Within r2SCAN+rVV10, Sr2CuAuAs2 (space group #25) is found to have a calculated density of 6.94 g/cm³, an E_hull (compound itself excluded from the hull) of 32 meV per atom, an energy of cohesion of 3.96 eV/atom and a Fermi-level density of states of 0.18 per eV per atom.
cubic ReO3 ((001) biaxial strain, ε = +1.2%) was studied in PBE, where its mean atomic volume equals 13.8 Å3/atom. Experiment gives unstrained ReO3 (Pm-3m) a volume of 13.02 Å³/atom (diffraction).